DFT (PBEsol) gives corundum-type Ga2O3 (pressurized to 3 GPa) a shear modulus (VRH average) of 98.59 GPa, a Hill-averaged Young's modulus of 259.0 GPa, an elastic modulus C11 of 400.5 GPa, an elastic modulus C12 of 187.2 GPa and an elastic modulus C13 of 142.4 GPa. Experimentally, Ga2O3 (C2/m) at ambient pressure has a shear modulus of 79.9 GPa (single crystal, resonant ultrasound spectroscopy). Experimentally, Ga2O3 (R-3c) has a Young's modulus of 283.4 GPa (film, (0001) face, nanoindentation).

HSE06+D3 gives As2O3 (space group P321) a formation enthalpy of -1.11 eV atom⁻¹. As measured, As2O3 (phase not stated) has a formation enthalpy of -157 kcal/mol (298 K).

DFT (r2SCAN) predicts that Ba2V3O9 (space group P21) has a cell volume per atom of 14.9 Å³ per atom. When it is measured, the volume is 14.70 Å³/atom (diffraction).

DFT (PBEsol) gives VMoCSi (space group P3m1) an orientationally averaged ρλ figure of merit of 11.62 10⁻¹⁶ Ω m², a basal-plane ρλ of 10.83 10⁻¹⁶ Ω m², a ρλ figure of merit for c-axis transport of 13.60 10⁻¹⁶ Ω m², a Poisson's ratio (Hill) of 0.297, a longitudinal sound velocity vl (polycrystalline) of 7.712 km/s and a speed of sound (shear waves, polycrystal) of 4.145 km/s.

r2SCAN+rVV10 gives RbSn2IBr4 (space group I4/mcm) an energy separation between the highest and second-highest valence bands at the VBM k-point of 0.21 eV, a minimum CB to CB+1 separation ΔE_min around the CBM of 0.93 eV and a smallest energy separation to the next band among states near the valence band maximum of 0.03 eV.

r2SCAN+rVV10, averaged at 300 K predicts that MnVTe2 (space group R-3m) has an average effective mass of holes of 1.07 m_0.

PBEsol+DMFT at 600 K with a fixed double counting, paramagnetic gives TiMnAs (space group P-62m) (double counting: fixed, kelvin: 600) a DMFT spectral gap in the paramagnetic state of 0.0 eV, a largest long-lived local moment along one axis in paramagnetic DMFT of 1.8 μ_B and a maximum DMFT instantaneous local moment √⟨m_z²⟩ of 2.59 μ_B.

DFT (PBE) gives K2HgO2 (space group I4/mmm) a total magnetic moment per atom of 0.00 Bohr magnetons per atom.